Calculated properties

r2SCAN run on Mo2Rh6Pt in Fmmm finished: DOS at the Fermi level = 0.95 per eV per atom
r2SCAN+U run on 2H-copper indium oxide finished: density ρ = 6.37 g/cm³, energy above the convex hull of competing phases = 10 meV/atom
r2SCAN run on Y1 Zn2 Zr2 in Cmcm, #63 finished: yttrium 4d density of states at the Fermi energy per eV per yttrium atom = 0.84, zirconium 4d density of states at the Fermi energy per eV per zirconium atom = 0.99, zinc 3d density of states at the Fermi energy per eV per zinc atom = 0.014
r2SCAN run on Ag2 Mn3 S6 in C2/m, #12 finished: C46 = 1.1 GPa
r2SCAN run on Co2 Mn1 Zn1 in Imm2, #44 finished: CIE 1976 lightness = 74, a* value = 4, b* value = -2, colour coordinate C* (CIELAB) = 5
r2SCAN+rVV10 run on Bi2 Pb2 Te5 in P-3m1, #164 finished: formation enthalpy = -0.30 eV atom⁻¹; vs measured: formation enthalpy -225 kJ/mol, or -0.259 eV/atom
HSE06 + SOC run on Ag1 Bi1 F4 in P4/mmm, #123, hole transport (remark: The holes are so heavy that they may hop rather than move in bands, which the calculation assumes) finished: S (900 K, doping 1e+18 cm⁻³) = 905 uV/K, S (900 K, doping 1e+19 cm⁻³) = 707 uV/K, S (900 K, doping 1e+20 cm⁻³) = 508 uV/K, S (900 K, doping 1e+21 cm⁻³) = 310 uV/K
r2SCAN+U run on TiP3O9 (titanium(III) metaphosphate) in Cc, #9 finished: atomic volume = 12.7 Å³ per atom; vs measured: volume 12.60 Å³/atom (298 K, diffraction)